Calculated properties

compound & symmetry & case & functional & result & expt. \\
\hline
monoclinic La8CoAu2 & C2/m & - & DFT (r2SCAN) & cobalt electric field gradient (Vzz) 0.66 ×10²¹ V/m²; abs(CQ) for Co 6.71 MHz; highest NQR transition frequency for Co 1.40 MHz & - \\
cubic KRbTe & F-43m & - & LMBJ & electron effective mass 0.42 m_0 & - \\
CaZn2As2 & P-3m1 & Ca vacancy, in the growth that favours it most & r2SCAN with HSE06 band edges & formation energy (EF = Eg/2) -0.21 eV & - \\
orthorhombic NaLiCa2Lu2Si2O8F4 & Fdd2 & - & PBEsol ΔSCF, scaled to measurement & est. first 4f-to-5d transition energy of Ce(III) in absorption 3.01 eV & - \\
triclinic Na2Ni2NpSe4 & P-1 & - & hybrid DFT (HSE06) & computed Eg 1.30 eV & - \\
monoclinic Ag3LaGa2O6 & C2/m & -1% uniaxial strain along [100] & r2SCANh+SOC & computed Eg 2.14 eV & - \\
V2Ru2PtAu3 & Fmmm & - & SevenNet-l3i5 (machine-learned potential) & average volume per atom 15.4 Å^3/atom & - \\
Ge (110)/NbGe2 interface & - & - & r2SCAN with HSE06 band edges & n-type Schottky barrier 0.60 eV; p-type Schottky barrier 0.05 eV & - \\
X2-yttrium monosilicate & C2/c & hydrogen interstitial (H_i), in the growth that favours it most & r2SCAN with HSE06 band edges & formation energy (charge +1, Fermi level at VBM) -2.23 eV; formation energy (charge -1, Fermi level at VBM) 6.13 eV & - \\
monoclinic In2GeS4 & C2/m & - & hybrid DFT (HSE06) & high-frequency dielectric constant 9.39; index of refraction 3.06; birefringence δ 0.332; optical reflectivity at photon energies below Eg 0.258; clamped-ion polarisability 27.5 Å³ per formula unit & - \\
trigonal disodium hexafluoroiridate & P-31m & - & HISS & computed Eg 3.28 eV & - \\
CuCoSn4 & I422 & - & PET-OMat-S (machine-learned potential) & lowest optical phonon frequency at Γ (imaginary shown as negative) 80.49 cm⁻¹ & - \\
triclinic Sb2S6O21 (012) surface & P-1 & outermost layer O (out of SbSO), subsurface SO (out of SO4), 2 O, Sb (out of SbO), half a plane of O, O (out of SbO), SO, S, 3 O (out of SO4), O, 3 O, O, S2O6, SbS (out of SbSO) and SbSO, from the bulk band edges & hybrid DFT (HSE06) & surface electron affinity (EA) 3.42 eV & - \\
monoclinic Y4Au2In5 & P2/m & - & DFT (r2SCAN) & wavelength at the reflectance minimum 440 nm; reflectivity at the dip wavelength 50 % & - \\
rhombohedral indium(III) hydroxide & R-3 & - & rev-vdW-DF2 & computed smallest valence-to-conduction band separation at the same k-point 2.90 eV & In(OH)3 (Im-3): band gap = 5.15 eV \\
LiUPuS4 & Imma & - & r2SCAN+rVV10 & lithium electric field gradient (Vzz) 0.02 ×10²¹ V/m² & - \\